{"formula": "infinite-layer CuCaO2", "xc": "PET-OMAD-S (machine-learned potential)", "volume [Å³ per atom]": 11.5}
{"formula": "CoAs", "sg": "P63/mmc", "observed": "CoAs (Cmcm): volume = 13.43 Å³/atom (diffraction)", "xc": "PBEsol", "volume [Å³ per atom]": 13.2}
{"formula": "Zn2CaAs2", "sg": "#164", "case": "under 6 GPa", "observed": "Zn2CaAs2 (P-3m1) at ambient pressure: volume = 21.03 Å³/atom (diffraction)", "xc": "r2SCAN", "volume [Å³ per atom]": 19.3}
{"formula": "AlAg", "sg": "#164", "observed": "AlAg (R-3m): volume = 17.18 Å³/atom (diffraction)", "xc": "PET-OMAD-S (machine-learned potential)", "volume [Å³ per atom]": 16.3}
{"formula": "Cs3BAsP", "sg": "Cc", "xc": "HSE06", "volume [Å³ per atom]": 38.8}
{"formula": "Li3Tc3Ir4Pd2", "sg": "P-6m2", "xc": "r2SCAN", "volume [Å³ per atom]": 13.9}
{"formula": "Bi2Pt2Li3", "sg": "#160", "xc": "r²SCAN+rVV10", "volume [Å³ per atom]": 18.6}
{"formula": "Al2AsSb", "sg": "#115", "case": "+1.2% uniaxial deformation along [001]", "xc": "LDA", "volume [Å³ per atom]": 25.4}
{"formula": "B2 MoW", "sg": "#221", "xc": "MS2", "volume [Å³ per atom]": 15.5}
{"formula": "BeB2C2", "sg": "#59", "xc": "r²SCAN+rVV10", "volume [Å³ per atom]": 7.7}
{"formula": "LiC", "sg": "#71", "observed": "volume = 11.99 Å³/atom (diffraction)", "xc": "r2SCAN", "volume [Å³ per atom]": 11.6}
{"formula": "SnGdGe", "sg": "#63", "xc": "r2SCAN", "volume [Å³ per atom]": 24.4}
{"formula": "CdO (cadmium(II) oxide)", "sg": "#225", "observed": "volume = 12.94 Å³/atom (diffraction)", "xc": "PBEsol", "volume [Å³ per atom]": 12.9}
{"formula": "CsHSe", "sg": "#129", "xc": "r2SCAN", "volume [Å³ per atom]": 29.6}
{"formula": "MnWB2", "sg": "#26", "xc": "PBE", "volume [Å³ per atom]": 9.5}
{"formula": "RbWBr6", "sg": "C2/c", "xc": "r²SCAN+U+rVV10", "volume [Å³ per atom]": 30.8}